Simulation summary

K2FeCl5 in P4/mmm by r²SCAN+U -> largest atomic moment 4.02 μB, magnetisation 0.00 T, lead of parallel spins over the best other order -117 meV per magnetic atom
LiGaO2 in Pna21 by r²SCAN+rVV10 -> volume 10.6 Å³ per atom [observed: volume 10.75 Å³/atom (diffraction)]
C15 HfZn2, +1.6% biaxial (001) strain at constant perpendicular cell length by PET-OMat-S (machine-learned potential) -> energy relative to the unstrained cell 6.483 meV/atom, mean in-plane stress, positive in tension 3.772 GPa
Ag1 O2 Y1 in #194 by GLLB-SC -> calculated smallest direct gap 4.774 eV